trigonal Cs3TlTe2O8 in P-3m1, No. 164 / DFT-r2SCAN / volume 22.8 Å³/atom
quadruple perovskite BiMn7O12 in C2/m, No. 12 / r²SCAN+U / volume 10.4 Å³/atom
monoclinic CsUNbO6 in P21/c, No. 14 / DFT-r2SCAN / volume 19.0 Å³/atom [measured: volume = 18.50 Å³/atom (diffraction)]
monoclinic TiV3O8 in Cc, No. 9 / r²SCAN+U / volume 11.6 Å³/atom